{"formula": "ZnBeTe2", "sg": "P-4m2", "xc": "r2SCAN with spin–orbit coupling", "900 K conductivity-to-relaxation-time ratio (undoped) [×10¹⁸ per Ω m s]": 5.3e-05}
{"formula": "ordered SrSn0.5Ge0.5", "sg": "P21/m, #11", "xc": "r2SCAN", "density of states at the Fermi energy including spin-orbit interaction [per eV per atom]": 0.33}
{"formula": "NiLa2Sb", "sg": "Pnma, #62", "xc": "r2SCAN", "E_f [eV per atom]": -0.91}
{"formula": "SnHgCu2TeS3", "sg": "Cm, #8", "xc": "r2SCAN with spin–orbit coupling", "remark": "The undoped crystal's own electrons and holes change the coefficient by 10 μV/K or more up to 10¹⁹ per cm³ at 300 K, up to 10²⁰ at 600 K and up to 10²⁰ at 900 K, and the second set's often at heavier doping and lower temperature too. Those values, of which some even have their sign reversed, hang on the gap, and on giving electrons and holes the same relaxation time. r2SCAN usually makes a gap too narrow. HSE06 gives these bands a gap of 0.51 eV", "undoped σ/τ along the least conducting axis at 300 K [×10¹⁸ per Ω m s]": 0.47, "undoped σ/τ along the least conducting axis at 600 K [×10¹⁸ per Ω m s]": 1.7, "undoped σ/τ along the least conducting axis at 900 K [×10¹⁸ per Ω m s]": 3.7}
{"formula": "6H-SiC(000-1) with an IrO2 overlayer", "xc": "r2SCAN with HSE06 band edges", "remark": "this method failed its lab check", "electron Schottky barrier [eV]": 1.98, "hole Schottky barrier [eV]": 0.93, "experiment": "IrO2 on SiC (4H): Schottky barrier for electrons = 1.64 eV (298 K, as-deposited contact, zero-bias apparent barrier, I-V)"}
{"formula": "MnAsS", "sg": "Pmn21, #31", "xc": "r2SCAN", "magnetic moment [μB/atom]": 0.00}
{"formula": "MgAs2", "sg": "I4122, #98", "xc": "r2SCAN+rVV10", "bulk elastic modulus [GPa]": 44}
{"formula": "COSe", "sg": "R3m, #160", "case": "constrained to the COS lattice", "xc": "HSE06+BSE", "Eb (lowest direct exciton) [eV]": 3.286, "E_opt (first bright exciton) [eV]": 4.243}
{"formula": "BaSr3Si2", "sg": "Pmc21", "xc": "r2SCAN", "Frohlich constant for electrons": 0.457, "electron polaron binding energy Ep [meV]": 11, "m*_pol (electron) [m_0]": 0.21, "Fröhlich α (holes)": 0.597, "polaron binding energy Ep (holes) [meV]": 14, "m* (hole polaron) [m_0]": 0.30}
{"formula": "BaGeN2", "sg": "P4/nmm, #129", "xc": "r2SCAN", "V/N [A^3/atom]": 15.5}
{"formula": "Cr2Ga3Si", "sg": "Fmmm", "xc": "r2SCAN", "V/N [A^3/atom]": 16.1}
{"formula": "Zn4RhTi5", "sg": "P4/mmm, #123", "xc": "r2SCAN", "N(EF) [per eV per atom]": 0.53}
{"formula": "Y6Sn2ON", "sg": "Fm-3m", "xc": "r2SCAN", "number of 4d electrons per yttrium atom in filled states": 2.0, "occupied Y 4d band center relative to the Fermi level [eV]": -2.57, "number of 5s electrons per tin atom in filled states": 1.3, "occupied Sn 5s band center relative to the Fermi level [eV]": -8.23, "number of 5p electrons per tin atom in filled states": 3.1, "occupied Sn 5p band center relative to the Fermi level [eV]": -2.93}
{"formula": "Y5.333Sc0.667WO12", "sg": "R-3, #148", "case": "random-alloy phase", "xc": "HSE06", "computed energy gap [eV]": 4.58}
{"formula": "EuCrO5H", "sg": "P21/c, #14", "xc": "r2SCAN", "effective density of states in the valence band at 300 K [cm⁻³]": 1.5e+21, "valence-band separation Ev1 − Ev2 within the VBM spin channel [eV]": 0.00, "E_VBM − E_VBM(opposite spin) [eV]": 0.11}
{"formula": "CuPS3", "sg": "P42/mnm", "case": "at 300 K", "xc": "r2SCAN", "lattice thermal conductivity κL of an individual 100 nm crystallite along the a axis [W m-1 K-1]": 1.7, "κL ∥ b (within one 100 nm grain) [W m-1 K-1]": 1.7, "κL along c in a single 100 nm grain [W m-1 K-1]": 1.9}
{"formula": "Ba3EuI8", "sg": "I4/mmm", "xc": "r2SCAN+rVV10", "energy above the convex hull [meV atom⁻¹]": 48, "cohesive energy [eV per atom]": 3.71, "density ρ [g/cm³]": 4.83, "formation enthalpy with spin-orbit coupling [eV per atom]": -1.969}
{"formula": "InTmBa2Se5", "sg": "Cmc21, #36", "xc": "r2SCAN and r2SCAN+rVV10", "largest ωLO among the polar modes [1/cm]": 252}
{"formula": "Zn2Pb3S2Te3(010) surface", "sg": "Cm, #8", "case": "t_film = 8.2 Å", "xc": "PBEsol", "surface electron affinity [eV]": 3.85}
{"formula": "Ti3Si", "sg": "P42/n, #86", "xc": "r2SCAN", "average Ti vibrational frequency ωav [1/cm]": 206, "average Si vibrational frequency ωav [1/cm]": 324}
{"formula": "C14H8Se2", "sg": "P21/c, #14", "xc": "r2SCAN+rVV10", "V/N [A^3/atom]": 11.4, "experiment": "volume = 12.07 Å³/atom (298 K, diffraction)"}
{"formula": "Bi2P4O13", "sg": "C2/c", "xc": "r2SCAN", "rms vibrational amplitude of Bi in the a direction at 298 K [Å]": 0.087, "rms vibrational amplitude of Bi in the b direction at 298 K [Å]": 0.087, "u_rms of Bi along c at 298 K [Å]": 0.085, "rms vibrational amplitude of P in the a direction at 298 K [Å]": 0.081, "rms vibrational amplitude of P in the b direction at 298 K [Å]": 0.080, "u_rms of P along c at 298 K [Å]": 0.078}
{"formula": "HfTi2Ni3PdAs4", "sg": "Pm", "case": "at 300 K", "xc": "r2SCAN", "remark": "metallic, and in good metals electrons carry most of the heat; the lattice part leaves out scattering by electrons, so may be too high", "phonon thermal conductivity along the a axis [W m-1 K-1]": 3.4, "b-axis lattice thermal conductivity [W m-1 K-1]": 5.2, "lattice thermal conductivity κl in the c direction [W m-1 K-1]": 4.7}
{"formula": "Al3Ga2Sr3", "sg": "P63/mmc, #194", "xc": "r2SCAN", "ωp [eV]": 3.04, "rms Fermi velocity ⟨v_F²⟩^(1/2) [×10⁵ m/s]": 4.95, "ρ0 × λ [×10⁻¹⁶ Ω m²]": 27.2, "lowest plasma frequency ωp [eV]": 2.60, "largest principal plasma frequency [eV]": 3.24, "product of resistivity and electron mean free path along the most favourable axis [×10⁻¹⁶ Ω m²]": 24.8}